* zincblende CdTe (space group F4̄3m), at a pressure of 2 GPa: r2SCAN volume 33 Å³ per atom [experimental value: CdTe (F-43m) at ambient pressure: volume = 34.01 Å³/atom (diffraction)]
* CaCu5-type YCu₅: r2SCAN volume 15 Å³ per atom [experimental value: volume = 14.81 Å³/atom (diffraction)]
* rhombohedral In1 Na1 O2 (space group R3̄m), -0.5% [0001] uniaxial strain: PET-OMat-S (machine-learned potential) volume 13 Å³ per atom
* monoclinic Mo4 Se6 Te4 W1 (space group Cm): PBEsol volume 22 Å³ per atom
* rhombohedral Ca1 Cd1 (space group R3̄m): PET-OMAD-S (machine-learned potential) volume 27 Å³ per atom
* defect chalcopyrite ZnGa₂Se₄: PET-OMAD-S (machine-learned potential) volume 24 Å³ per atom
* GaSb-I, at a pressure of 8 GPa: PET-MAD-S 1.6 (machine-learned potential) volume 26 Å³ per atom
* fcc Cu, +3% [111] uniaxial strain: GFN1-xTB (tight binding) volume 14 Å³ per atom [experimental value: unstrained Cu (Fm-3m): volume = 11.49 Å³/atom (180 K, diffraction)]